Computed values

[DFT (PBEsol)] antifluorite sodium selenide [Fm3̄m], (111) plane strained biaxially by +0.5%: lowest q = 0 optical phonon frequency ν_opt (minus sign if imaginary) = 155.5 cm^-1, directionally averaged lattice thermal conductivity κL at room temperature = 4.045 W/(m·K), phonon thermal conductivity perpendicular to the c-axis at room temperature = 4.000 W/(m·K), phonon thermal conductivity along the c-axis at room temperature = 4.133 W/(m·K), directionally averaged lattice thermal conductivity at room temperature without isotope scattering = 4.087 W/(m·K)
[optB86b-vdW] AuSe₂Cl [Cmcm]: net magnetic moment μ = 0.00 Bohr magnetons per atom
[r2SCAN meta-GGA] NaCaBO₃ [C2/m]: net magnetic moment μ = 0.00 Bohr magnetons per atom
[r2SCAN+rVV10] silver tetrachloroaluminate [I4̄]: volumetric mass density = 2.88 g/cm3, E_coh = 3.48 eV/atom
[DFT (PBEsol)] SnSiO₃ [R3̄]: B0 = 49 GPa
[r2SCAN meta-GGA] D022 TaPd3 [I4/mmm]: total solar absorptance of a smooth, flat surface = 47 %, plasmonic quality factor −ε1/ε2 at 633 nm = 0.00, reflectance (633 nm) = 53 %, luminous transmittance in daylight (10 nm film) = 16 %, variation of reflectance R with polarisation at 633 nm = 3 points, median-to-maximum ratio of the plasma frequencies along the three principal axes = 1
[DFT (PBEsol)] LiPd₂Al [I4/mmm]: ρ(300 K) = 4.0 μΩ·cm
[DFT (PBE)] TiVO₄ [Pc]: net magnetic moment μ = 0.17 Bohr magnetons per atom
[r2SCAN+rVV10] Pd₂Cu₂Cd₃Sn [R3̄m]: volume per atom = 16.3 Å³/atom
[r2SCAN meta-GGA] orthorhombic zinc silicon nitride [Pna2₁], external pressure of 5 GPa: theoretical VBM–CBM gap = 4.06 eV
[r2SCAN+rVV10] K2NaBP2 [R-3m]: volumetric mass density = 1.87 g/cm3, E_coh = 3.18 eV/atom
[DFT-LDA] RuIrGeV [P4mm]: DOS within ~0.2 eV of EF = 0.855 states/eV per atom, Fermi velocity averaged over the Fermi surface = 3.736 10⁵ m/s
[r2SCANh] InAlSiO₄ [P2₁/c]: formation energy per atom = -2.69 eV/atom
[DFT (PBE)] KBiS2 [R-3m] (remark: doubtful): hole conductivity effective mass (directional harmonic mean) = 1.980 mₑ
[r2SCAN meta-GGA] U₄CPS₂ [R3̄m] (remark: the magnetic order is undecided): largest atom-resolved magnetic moment = 2.20 μ_B, μ_0M_s = 0.05 T, abs(P(EF)) = 25 %, min(E_non-FM) − EFM = 0.0 meV per magnetic atom
[r2SCAN meta-GGA] iron ditelluride [Pa3̄]: volumetric mass density = 6.98 g/cm3, energy relative to competing phases = 47 meV per atom, E_coh = 3.11 eV/atom, DOS(EF) = 0.46 per eV per atom [experimental value: FeTe2 (Pnnm): density = 8.094 g/cm³ (300 K), cohesive energy = 3.02 eV per atom (atomization enthalpy at 298 K, from formation enthalpy)]
[r2SCAN meta-GGA] rock-salt tantalum carbide [Fm3̄m] (remark: without LO-TO splitting): ω_max(Γ) = 539 cm^-1
[r2SCAN meta-GGA] NpAl2Si [P4/mmm]: largest atom-resolved magnetic moment = 3.34 μ_B, μ_0M_s = 0.00 T, abs(P(EF)) = 0.0 %, min(E_non-FM) − EFM = -63.9 meV per magnetic atom
[r2SCAN meta-GGA] ZrVC₂ [R3̄m]: resistivity–mean free path product in the basal plane = 13.08 10⁻¹⁶ Ω m², product of resistivity and electron mean free path along the c direction = 8.844 10⁻¹⁶ Ω m²
[DFT (PBEsol)] cubic diamond (carbon), (001) plane strained biaxially by -2%: lowest q = 0 optical phonon frequency ν_opt (minus sign if imaginary) = 1342 cm^-1, mean clamped-ion dielectric constant = 5.828, directionally averaged lattice thermal conductivity κL at room temperature = 2762 W/(m·K), phonon thermal conductivity perpendicular to the c-axis at room temperature = 2742 W/(m·K), phonon thermal conductivity along the c-axis at room temperature = 2801 W/(m·K), directionally averaged lattice thermal conductivity at room temperature without isotope scattering = 3724 W/(m·K) [experimental value: unstrained C (diamond, Fd-3m): electronic permittivity = 5.67 (square of refractive index, labelled sodium D line), thermal conductivity = 2000 W/(m K) (type I), thermal conductivity = 2000 W/(m K) (293 K)]
[r2SCAN meta-GGA] InNbTe₂ [P6₃/mmc]: volume per atom = 27.3 Å³/atom
[r2SCAN meta-GGA] BaPb₂F₆ [I4/mmm]: volumetric mass density = 6.79 g/cm3, energy relative to competing phases = 6 meV per atom, E_coh = 4.53 eV/atom
[HSEsol] Y₄Ge₂BrCl₃ [Pmm2]: volumetric mass density = 4.20 g/cm3, energy relative to competing phases = 41 meV per atom
[DFT-LDA] rock-salt BaSe [Fm-3m]: theoretical VBM–CBM gap = 1.72 eV [experimental value: band gap = 3.7 eV]
[r2SCAN+rVV10] CsPbClF2 [Cm]: lowest zone-center optical phonon frequency = 60 cm^-1, highest zone-centre vibrational frequency including the LO shift = 319 cm^-1, average polar-mode frequency ⟨ω⟩ = 106 cm^-1
[r2SCAN meta-GGA] potassium manganese chloride [P4/mbm]: volumetric mass density = 2.71 g/cm3, energy relative to competing phases = -10 meV per atom, E_coh = 3.49 eV/atom [experimental value: KMnCl3 (tetragonal perovskite): density = 2.67 g/cm³ (flotation in toluene)]
[DFT (PBE)] LuNi₂Al₅ [Immm]: volumetric mass density = 5.49 g/cm3, energy relative to competing phases = 31 meV per atom, E_coh = 4.39 eV/atom, DOS(EF) = 0.30 per eV per atom
[RPBE] wurtzite AlAs [P63mc], -3.6% uniaxial strain along [11-20]: total (electronic + ionic) dielectric constant = 11.4 [experimental value: unstrained AlAs (F-43m): static permittivity = 10.06 (300 K)]
[DFT (PBEsol)] ZrTaB2 [P4/mmm]: volume per atom = 12.9 Å³/atom
[VASP (PBE+U)] C in 1000 nm of Ga21In15N36, doped to 3e16 cm⁻³: trap energy ET − EV = 0.6839 eV, open-circuit photovoltage = 1.46 V, ηPV = 21.2 %
[r2SCAN meta-GGA] Ca₂BN₂Cl [C2/m]: volume per atom = 20.4 Å³/atom [experimental value: Ca2BN2Cl (Pnma): volume = 16.94 Å³/atom (diffraction)]
[DFT (PBEsol)] CdHg₂Se₃ [C2]: formation energy per atom = -0.28 eV/atom